Al4Cu3PdLa2 [P-4m2], neutral La_Cu defect (4-fold site), supercell of 40 atoms | r²SCAN+SOC | density of states within about 0.4 eV of the Fermi level: 0.571 states/eV per atom
ScFe2Al4 [I4/mmm] | r2SCAN | colour CIELAB (L*): 75 | colour CIELAB (a*): -1 | colour CIELAB (b*): 2 | colour CIELAB (C*): 2
SnIrNiMg [I-4m2] | r2SCAN (remark: metallic, and in good metals electrons carry most of the heat) | bulk over shear modulus: 2.51 | longitudinal sound speed: 4.76 km/s | transverse sound speed: 2.43 km/s | mean sound speed: 2.72 km/s | Debye temperature: 327 K | minimum lattice thermal conductivity: 0.87 W/(m K)
rhombohedral TiBaO3, +0.75% strain applied along the [11-20] axis | r2SCAN | lowest optical phonon at the zone centre (negative if imaginary): 166.3 cm⁻¹ | mean electronic relative permittivity: 5.243 | long-wavelength refractive index (mean over directions): 2.290 [lab value: unstrained TiBaO3 (perovskite): refractive index 2.4 (optical); unstrained TiBaO3 (tetragonal perovskite, P4mm): electronic permittivity 5.3 (single crystal, ellipsometry)]